Calculated properties

formula; symmetry; case; functional; remark; result; measured
a-Al₀.₆Ta₀.₄O₁.₉/4H-SiC stack; -; -; r2SCAN with hybrid band edges; "a learned potential made the glass; this method failed a lab check: barrier for electrons"; conduction-band offset ΔEc (barrier for electrons) 0.766 eV; -
osmium diboride; P6₃/mmc; -; r²SCAN; -; "Eliashberg coupling constant λ 0.65; proportion of the total e-ph coupling strength λ carried by the three lowest-lying branches 64 %; superconducting Tc 4.7 K; superconducting critical temperature Tc (anisotropic calculation) 6.8 K; McMillan Tc 5.4 K; Tc (Allen-Dynes) 5.6 K"; "OsB2 (Pmmn): superconducting temperature = 2.1 K (by heat capacity, on a single crystal); OsB2 (orthorhombic, Pmmn): electron–phonon coupling constant = 0.41 (ceramic, by McMillan's formula, heat capacity and Tc)"
NaLiBa₂H₆; Fm3̄m; -; r²SCAN; -; ΔHf -0.55 eV/atom; -
SrIrSi; Cmce; -; r²SCAN; -; "5d-projected electron count per Ir site in the occupied bands 8.4; occupied Ir 5d band center relative to the Fermi level -2.79 eV; 3p-projected electron count per Si site in the occupied bands 3.2; occupied Si 3p band center relative to the Fermi level -3.05 eV"; -
Gd₂CuTiO₆; P2₁/m; -; HSE06, on the structure from r2SCAN+U; -; ε_inf 4.96; -
cubic potassium zinc fluoride; -; -; r2SCAN+rVV10; -; cell volume per atom 13.1 A^3/atom; volume = 13.29 Å³/atom (diffraction)
CoSi2Al6; P-62m; on the lattice of CoGa2Al6; r²SCAN; -; calculated VBM–CBM gap 0.00 eV; -
Sr2CaNpN4; Fmm2; -; r²SCAN; -; "Ca quadrupolar coupling magnitude 10.4 MHz; highest Ca NQR frequency 2.22 MHz"; -
(NH₄)₃NaSn₄F₁₂; P1; -; HSE06; -; calculated VBM–CBM gap 5.00 eV; -
thulium nitrate; P2₁/c; -; r2SCAN+rVV10; -; "5d-projected electron count per Tm site in the occupied bands 1.2; occupied Tm 5d band centre relative to the VBM -4.37 eV; 2p-projected electron count per N site in the occupied bands 1.8; occupied N 2p band centre relative to the VBM -7.58 eV; 2p-projected electron count per O site in the occupied bands 4.4; occupied O 2p band centre relative to the VBM -3.04 eV"; -
MgTi11O20; Pm; -; HSE06; -; maximum magnitude of the atomic-sphere moment μ(Ti) 0.68 μB; -
Sr₃RuO₆; P1; -; r²SCAN; -; ΔHf -2.36 eV/atom; -
RhSb2; P21/c; holes; r2SCAN + spin-orbit coupling; The undoped crystal's own electrons and holes change the coefficient by 10 μV/K or more up to 10¹⁹ per cm³ at 300 K, up to 10²⁰ at 600 K and up to 10²⁰ at 900 K, and the second set's often at heavier doping and lower temperature too. Those values, of which some even have their sign reversed, hang on the gap, and on giving electrons and holes the same relaxation time. HSE06 gives these bands a gap of 0.14 eV; largest ratio of power factor to scattering time at 300 K with a thermopower of at least 100 μV/K in magnitude 11 ×10¹⁰ W/(m K² s); -
GaAlO3; R32; neutral Al vacancy, Al-rich; r²SCAN; -; "formation energy of the unrelaxed defect 14.28 eV; change in net magnetic moment 3 μB"; -
Pt4Pd4Ga; I4/mmm; -; r²SCAN; -; "density 15.81 g/cm³; mean NN distance 2.732 Å; a 8.306 Å; cell parameter along the c axis 3.883 Å; ⟨d⟩ from the Pd site to its 12 NNs 2.758 Å"; -
LiGdSe2; R-3m; 155Gd Mössbauer spectrum; r²SCAN; -; "Gd Mössbauer isomer shift with respect to a source in SmPd₃ 0.51 mm/s; Gd quadrupole interaction eQV_zz 0.66 mm/s; principal component of the electric field gradient at the gadolinium site 1.50 ×10²¹ V/m²; (Vxx − Vyy)/Vzz at the Gd site 0.02"; -